Calculated properties

[r²SCAN] monoclinic SnGeO4 in No. 14: theoretical electronic band gap = 1.86 eV
[GGA-PBEsol] TiTaO4 in C2/m: theoretical electronic band gap = 0.00 eV
[HSE06] triclinic V4O3F9 in No. 1: theoretical electronic band gap = 2.83 eV
[GW (G₀W₀@r2SCAN)] orthorhombic HfPbS3 in No. 62, start: r²SCAN: theoretical electronic band gap = 2.06 eV
[r²SCAN] hexagonal ReW2C3 in No. 189: theoretical electronic band gap = 0.00 eV
[r²SCAN] orthorhombic RuZnY2O6 in No. 57: theoretical electronic band gap = 0.28 eV
[HSE06] orthorhombic Ba2PbSi2O10S in No. 62: theoretical electronic band gap = 5.23 eV
[r²SCAN] TlCu2F8 in I422: theoretical electronic band gap = 0.00 eV
[HSE06] monoclinic Sn2Tl2S5 in No. 15: theoretical electronic band gap = 2.12 eV; vs experiment: band gap = 1.17 eV
[MGGAC] cubic MgRa2SeO6 in No. 225: theoretical electronic band gap = 1.52 eV
[HSE06] orthorhombic PaTh6YBa24S56 in No. 38: theoretical electronic band gap = 2.62 eV
[HSE06] orthorhombic CrMo2Si6 in No. 21: theoretical electronic band gap = 0.57 eV
[r2SCAN+rVV10] triclinic C24H18Cl2N2PdS2 in No. 2: theoretical electronic band gap = 1.36 eV
[HSE06] orthorhombic GaFe2Y2 in No. 71: theoretical electronic band gap = 0.00 eV
[r²SCAN] orthorhombic NiNbSi in No. 62: theoretical electronic band gap = 0.00 eV
[r2SCAN+rVV10] (101) tetragonal Sn3Y4La2O2 surface in No. 139, 4.6 Å thick: theoretical electronic band gap = 0.00 eV
[HSE06@PBE] hexagonal GaLuO3 in No. 194: theoretical electronic band gap = 4.24 eV
[r²SCAN] orthorhombic SbF3 in No. 63: theoretical electronic band gap = 4.27 eV; vs experiment: SbF3 (Ama2): optical gap = 4.3 eV (UV-vis-NIR absorption edge)
[r2SCAN+rVV10] tetragonal CoHfSrAs2 in No. 119: theoretical electronic band gap = 0.00 eV
[HSE06+D3] CO2-III in No. 64: theoretical electronic band gap = 8.38 eV
[HSE06] orthorhombic Li4Tl(CN2)2(NH2) in No. 35: theoretical electronic band gap = 3.11 eV
[ωB97X] MgGeO3 ilmenite, (10-10) biaxial strain, ε∥ = +3%, ε⊥ = 0: theoretical electronic band gap = 10.50 eV; vs experiment: unstrained MgGeO3 (Pbca): optical gap = 5.68 eV (polycrystal, 295 K, diffuse reflectance)
[TM] orthorhombic AuNi2Y2 in No. 65: theoretical electronic band gap = 0.00 eV
[HSE06] ErCu(TeO3)2Br in P21/c (remark: 4f levels left out): theoretical electronic band gap = 3.47 eV
[HSE06] BaSr2PbO5 in Immm: theoretical electronic band gap = 3.05 eV
[HSE06] PbZnO2 in P-3m1: theoretical electronic band gap = 3.69 eV
[r2SCAN+SOC] tetragonal RhSrSi6 in No. 123: theoretical electronic band gap = 0.00 eV
[r²SCAN] SnGeBi4Se8 in R3m: theoretical electronic band gap = 0.89 eV
[AM05] tetragonal MgCa2AsN in No. 123: theoretical electronic band gap = 0.00 eV
[HSE06] monoclinic Sn3CaSrO8 in No. 8: theoretical electronic band gap = 4.19 eV
[r²SCAN] tetragonal ZnRh5Ca2B2 in No. 127: theoretical electronic band gap = 0.00 eV
[HSE06] Mg3Sc2O6 in R3m: theoretical electronic band gap = 4.23 eV